First-principles data

## Bi4Pb7Se13 [C2/m, #12]
HSE06 results
lattice parameter along the a axis: 14.176 Å
lattice constant b: 4.246 Å
c: 23.892 Å
∠(a, c): 96.73 deg
experimental value: a = 13.991, b = 4.262, c = 23.432 Å (300 K, on the paper's own axes)

## HfS [P63/mmc]
r2SCAN results
volume per atom: 16.9 Å³ per atom

## Pt3Fe5 [Cmmm, #65]
r2SCAN results
K0: 201 GPa

## russellite WBi2O6
AM05 results
computed smallest direct gap: 2.12 eV

## Ni15ZnSi4 [P4/mmm]
r2SCAN results
magnetic moment: 0.13 μB per atom

## N4H18Te2O10F6S2 [P1, #1]
r2SCAN+rVV10 results
K0: 26 GPa

## Au3Ca2Ba2 [C2/m, #12]
r2SCAN results
worst-axis ρ0λ: 45.8 ×10⁻¹⁶ Ω m²

## Mo2Ni3N4 [R-3m, #166]
r2SCAN results
remark: the magnetic order is undecided
magnetic moment: 0.14 μB per atom

## CaCs2Cl4 [I4/mmm, #139]
r2SCAN results
lowest zone-center optical phonon frequency (negative if imaginary): 38.49 cm⁻¹
direction-averaged optical dielectric constant: 2.463
directionally averaged long-wavelength refractive index: 1.569
birefringence n∥ − n⊥ relative to the optic axis: 0.001

## Be2CdZn3Se6 [P3m1]
r2SCAN results
formation energy per atom: -0.80 eV/atom

## NpSc2PdO8 [Cmmm, #65]
r2SCAN results
electron effective mass for density of states calculations: 1.4 m_0
effective conduction band density of states (300 K): 4.2e+19 per cm³
ΔE to next CB (same spin): 0.20 eV
effective mass of a hole (m*h): 2.2 m_0
density-of-states mass md* for holes: 2.4 m_0
effective DOS Nv (T = 300 K): 9.2e+19 per cm³

## In3Cr2Sc4C3 [C2/c, #15]
r2SCAN results
EF-referenced center of mass of the occupied In 5p partial DOS: -2.61 eV
per-atom electron population of the occupied C(2p) states: 3.4
EF-referenced center of mass of the occupied C 2p partial DOS: -2.79 eV

## AlIn2AsSe3 [Cm, #8]
HSE06+D3 results
magnetic moment: 0.00 μB per atom

## triclinic WCuO4 [P-1, #2], for T = 600 K
r2SCAN results
lattice thermal conductivity: 3.5 W/m·K
lattice thermal conductivity κl in the absence of isotopic disorder: 3.5 W/m·K
lattice thermal conductivity of a polycrystal with 100 nm grains: 2.9 W/m·K
lattice contribution to the thermal diffusivity: 1.0 mm²/s
heat capacity at constant volume (Cv): 3.40 MJ/(m³ K)
Cv-weighted anharmonic phonon linewidth as % of frequency: 3.9

## NiFe2P2O8 [P21/c, #14]
r2SCAN+U results
Weiss temperature θW: -57 K

## RaLi4N2 [I41/amd, #141]
r2SCAN results
me*: 0.27 m_0

## K2Ge2O3 [I213, #199], carriers: both
PBEsol, with HSE06's band energies results
full-matrix-element hole mobility along the axis where it is largest: 160 cm2/V·s
p-type weighted mobility μp(md*/m0)^(3/2): 30 cm2/V·s
momentum relaxation time τm for holes: 31 fs
magnitude of the Seebeck coefficient at a hole concentration of 10¹⁸ cm⁻³ in that model: 310 uV/K
acoustic-phonon share of the inverse hole mobility 1/μh (nearest 5%): 0.00 %
hole density-of-states effective mass (HSE06 bands): 0.33 m_0

## GeS2 [P21/c, #14]
rev-vdW-DF2 results
sliding barrier ΔE_slide: 2.21 meV/Å^2
barrier height for layer gliding (at the higher-barrier gap where there are two): 2.21 meV/Å^2

## NpLa3Rb3S8 [R-3m, #166]
r2SCAN+rVV10 results
magnetic moment: 0.00 μB per atom

## Cd3Zn2Se3Te2 [Cm], -0.75% uniaxial strain along [100]
evGW0@r2SCAN results
computed smallest valence-to-conduction band gap at the same k-point: 1.599 eV

## Hf2N [R-3m, #166]
r2SCAN results
mean Bader basin volume V_Bader of Hf: 17.3 Å^3
mean Bader basin volume V_Bader of N: 11.8 Å^3

## Al3PdLa2 [R-3m, #166]
r2SCAN results
magnitude of e²qQ/h at the Pd site: 6.43 MHz
highest nuclear quadrupole resonance frequency of palladium: 1.93 MHz
electric field gradient Vzz at Al: 1.52 ×10²¹ V/m²
η of the EFG at Al: 0.01
magnitude of e²qQ/h at the Al site: 5.38 MHz
highest nuclear quadrupole resonance frequency of aluminum: 1.61 MHz

## Ta2Nb3C4 [C2/m], (201) surface
r2SCAN results
vacuum work function: 3.62 eV

## NaPd6Si4 [P-6m2]
r2SCAN results
electronic density of states at the Fermi level N(EF): 0.27 per eV per atom